DFT results

crystal  symmetry  case  functional  remark  result  experimental value
ZnFeF4  Cmmm, no. 65  (110)-oriented surface, F-terminated, with Fe beneath, from the bulk band edges  r²SCAN+U  -  E_vac − E_VBM 6.0 eV  -
Zr4SO3H4Br4  R3m, no. 160  -  SevenNet-l3i5+D3(BJ) (machine-learned potential)  -  elastic tensor component C44 4.49 GPa; highest Γ-point phonon frequency of the simulation cell 2079 cm-1; mixing energy relative to ZrSHBr and ZrOHBr in the R3m structure -0.112 meV atom⁻¹; Hill-averaged Poisson ratio 0.284  -
C16H17NO5  P-1, no. 2  -  r²SCAN+rVV10  -  avg. Bader vol. (C) 9.4 Å^3; avg. Bader vol. (H) 5.2 Å^3; avg. Bader vol. (O) 16.3 Å^3; avg. Bader vol. (N) 12.7 Å^3  -
HfCu9In2  R-3m  -  r2SCAN  -  unscreened Drude plasma energy 4.40 eV; minimum principal-axis bare plasma energy ħω_p,min 4.17 eV; lowest plasmon energy 12.81 eV; localized surface plasmon resonance quality factor −ε_1/ε_2 at 633 nm 0.74; solar absorptance of an opaque sample 29 %; daylight transmittance of a 10 nm film 24 %  -
BaYAgS3  C2/m, no. 12  -  HSE06  -  computed electronic band gap 1.8 eV  -
trigonal Sc2C(10-10) on top of trigonal SiO2(10-10)  -  -  r²SCAN+rVV10 with HSE06 band edges  this method failed a lab check: a barrier's change between two metals on one substrate  electron barrier height 1.84 eV; hole barrier height 6.03 eV  -
Ag2ZnPbS4  I-4, no. 82  ε_biax = -0.5% in the (001) plane  PBEsol  -  lowest zone-center optical phonon frequency (negative if imaginary) 33.90 cm-1  -
C26H22Bi2Br6S4  P-1, no. 2  (-113)-oriented surface, terminated by Br (out of H4Br), with H, H2S, 4 H (out of H4Br) and 2 C beneath  r²SCAN+rVV10  -  displacement of surface bromine atoms away from the middle of the slab -0.09 Å  -
ScGaN2  Cm, no. 8  -  r2SCAN  -  m_h* (harmonic average over directions) 0.380 m0  -
Ru  -  -  vdW-DF-cx  -  volume per atom 13 Å3/atom  volume 13.55 Å³/atom (diffraction)
MgZn2BeO4  I-42m, no. 121  calculated at 600 K  r2SCAN  -  50% thermal conductivity accumulation frequency at 100 nm grain size 111 cm-1; 90% thermal conductivity accumulation frequency at 100 nm grain size 268 cm-1  -
YAu2GaAl  P4/nmm, no. 129  (001)-oriented surface, terminated by a half layer of Au, with Ga beneath  r2SCAN  -  displacement of surface gold atoms away from the middle of the slab -0.59 Å  -